Simulation summary

Formula	Space group	System	Method	Remark	Result	expt.
NaYO$_{2}$ (sodium yttrium oxide)	R$\bar{3}$m	-	DD-r2SCANH with spin-orbit coupling	-	calculated E$_{gap}$ 7.60 eV	-
Sr$_{2}$MnGeSe$_{5}$	Cmc2$_{1}$	-	r2SCAN+rVV10	-	Sr-4d N(E$_{F}$) per eV per Sr atom 0.020; Mn-3d N(E$_{F}$) per eV per Mn atom 0.13; Ge-4s N(E$_{F}$) per eV per Ge atom 0.072; Ge-4p N(E$_{F}$) per eV per Ge atom 0.056; Se-4p N(E$_{F}$) per eV per Se atom 0.11	-
trigonal Mg$_{3}$Sb$_{2}$(0001) on a cubic AlAs(110) substrate	-	-	r2SCAN+rVV10	-	ideal work of separation 0.91 J m⁻²; minimum interfacial distance 2.54 Å; interfacial dipole -1.13 eV	-
SrYAu2	P4/mmm	-	r2SCAN	-	ρ × λ (worst axis) 12.7 ×10⁻¹⁶ Ω m²	-
Y_Mo at the MoSi$_{2}$(110)/Si(001) interface	-	1.12×10¹⁴ per cm²	r2SCAN	another sort of site lies lower; an idealized interface; this method failed its lab check	barrier height for electrons (Φ$_{B}$,n) 0.45 eV; Schottky barrier height to p-type material, φ$_{Bp}$ 0.33 eV	-
K$_{2}$SrTa$_{2}$O$_{7}$	I4/mmm	-1% uniaxial strain along [110]	PBEsol	-	mean atomic volume 14.2 Å³ per atom	unstrained K2SrTa2O7 (I4/mmm): volume 14.42 Å³/atom (diffraction)
Na$_{2}$BaCoV$_{2}$O$_{8}$	P$\bar{3}$	-	r2SCAN+U	-	B/G ratio 2.33; compressional wave velocity 5.44 km s⁻¹; shear wave velocity 2.84 km s⁻¹; Debye velocity 3.18 km s⁻¹; Debye temperature θ$_{D}$ 400 K; minimum lattice contribution to the thermal conductivity 1.1 W/(m·K)	-
CaNiGe$_{2}$O$_{6}$	P2$_{1}$/c	-	r2SCAN+U	-	density of states effective mass for electrons 0.39 mₑ; N$_{c}$ at 300 K 6.1e+18 cm^-3; energy separation to the next conduction band of the same spin 0.89 eV; hole effective mass m$_{h}$* 7.3 mₑ; density of states effective mass of holes 7.8 mₑ; hole effective density of states (Nv) at 300 K 5.4e+20 cm^-3	-
WMo15	Cmmm	-	r2SCAN	-	mean atomic volume 15.7 Å³ per atom	-
Mn2WAl	P4/mmm	-	r2SCAN	-	maximum sphere-projected spin moment 2.66 μB; relative energy of the lowest-lying non-altermagnetic spin structure (lowest altermagnet taken as zero) -152 meV per magnetic atom	-
Ca2Pd3Ga4Ge	P-4m2	-	r2SCAN	-	real part of the dielectric constant at a wavelength of 633 nm -9.3; ε$_{2}$ at 633 nm 14	-
Ti$_{2}$GeO$_{5}$	P2$_{1}$/c	-	r2SCAN+U	-	D$_{calc}$ 3.99 g cm⁻³; energy relative to competing phases 47 meV atom⁻¹	-
BiSb	R-3m	-	r2SCAN+rVV10	-	ΔE$_{f}$ 0.01 eV atom⁻¹	-
post-aragonite barium carbonate	-	N dopant on an O site (N$_\text{O}$), site 4e at 0.25 0.55 0.63, in the growth that favours it most	r2SCAN with HSE06 band edges	-	formation energy in the +1 charge state with the Fermi level at the valence band maximum 1.64 eV; formation energy in the 0 charge state with the Fermi level at the valence band maximum 2.09 eV; formation energy in the -1 charge state with the Fermi level at the valence band maximum 4.91 eV	-
Mg$_{2}$Rh$_{6}$N	Fm$\bar{3}$m	-	r2SCAN	-	CIE L* 82; CIE a* 4; CIELAB b* 9; CIELAB chroma C* 10	-
Sc6Hf2N7	P-3m1	-	r2SCAN	-	K$_{0}$ 205 GPa	-